We ran r²SCAN on IrThTe [Imm2, orthorhombic] and found that its mean atomic volume is 23.6 Å^3/atom. We ran PBEsol on Zr2CN [P-6m2, hexagonal] and found that its mean atomic volume is 12.3 Å^3/atom. We ran r2SCAN+rVV10 on RhTeI [C2/m, monoclinic] and found that its mean atomic volume is 27.9 Å^3/atom. We ran PET-OMAD-S (machine-learned potential) on NaN3 [R-3m] (+1% uniaxial strain along [0001]) and found that its mean atomic volume is 14.7 Å^3/atom. We ran r2SCAN+U on Fe2Co2Li3O8 [C2/m, monoclinic] and found that its mean atomic volume is 8.6 Å^3/atom. We ran revPBE+D3(BJ) on stishovite (silicon dioxide) [P4_2/mnm, tetragonal] and found that its mean atomic volume is 7.8 Å^3/atom. In the lab, it shows a volume of 7.75 Å³/atom (diffraction). When chalcopyrite copper aluminium diselenide [I-42d, tetragonal] is calculated with PET-OMAD-S (machine-learned potential), the mean atomic volume is 21.3 Å^3/atom. Experimentally, it has a volume of 21.54 Å³/atom (diffraction). When B3N2P [I-4m2, tetragonal] (biaxial ε_∥ = +1%, (100) plane) is calculated with MACE-MPA-0+D3(BJ) (machine-learned potential), the mean atomic volume is 7.5 Å^3/atom. We ran PET-OMAD-S (machine-learned potential) on hcp lithium metal [P6_3/mmc, hexagonal] and found that its mean atomic volume is 20.3 Å^3/atom. As measured, it has a volume of 21.34 Å³/atom (78 K, diffraction). We ran r2SCAN+rVV10 on K4AgI2Cl [R-3m] and found that its mean atomic volume is 38.7 Å^3/atom. We ran PBE on LuTlO2 [P6_3/mmc, hexagonal] and found that its mean atomic volume is 16.6 Å^3/atom. When bcc tin is calculated with GFN1-xTB (tight binding), the mean atomic volume is 19.7 Å^3/atom. As measured, Sn (I41/amd) has a volume of 27.05 Å³/atom (diffraction). When MoGeC2 [R3m, rhombohedral] is calculated with r2SCAN+SOC, the mean atomic volume is 12.5 Å^3/atom. When KZnCrF6 [R-3m] is calculated with r2SCAN+U, the mean atomic volume is 13.7 Å^3/atom. When In4Au4Na [I422, tetragonal] is calculated with r²SCAN, the mean atomic volume is 25.7 Å^3/atom. We ran PBEsol on hcp rhenium (at p = 2.5 GPa) and found that its mean atomic volume is 14.5 Å^3/atom. Experiment gives Re (P63/mmc) at ambient pressure a volume of 14.71 Å³/atom (diffraction).